ThO2 (face-centred cubic, Fm-3m, Z = 4) was studied experimentally, and its volume of the conventional unit cell equals 174.9 Å³. BN (α, hexagonal, P-6m2, 4 atoms per cell) was studied experimentally, and its volume of the conventional unit cell equals 36.17 Å³. CuAlTe2 (I-42d, 16 atoms per cell) was studied experimentally, and its volume of the conventional unit cell equals 420.1 Å³. VP (NiAs type, P63/mmc, Z = 2) was studied experimentally, and its volume of the conventional unit cell equals 54.47 Å³. VPbO3 (P4mm, 5 atoms per cell, 300 K, diffraction) was studied experimentally, and its volume of the conventional unit cell equals 67.67 Å³. YNi2 (Laves phase, Fd-3m, 24 atoms per cell, X-ray powder diffraction) was studied experimentally, and its volume of the conventional unit cell equals 370.3 Å³. As measured, EuVO4 (tetragonal zircon-type, I41/amd, Z = 4, 300 K, powder XRD) is found to have a volume of the conventional unit cell of 333.3 Å³. As measured, CaMg2 (P63/mmc, 12 atoms per cell, 293 K, diffraction) is found to have a volume of the conventional unit cell of 344.9 Å³.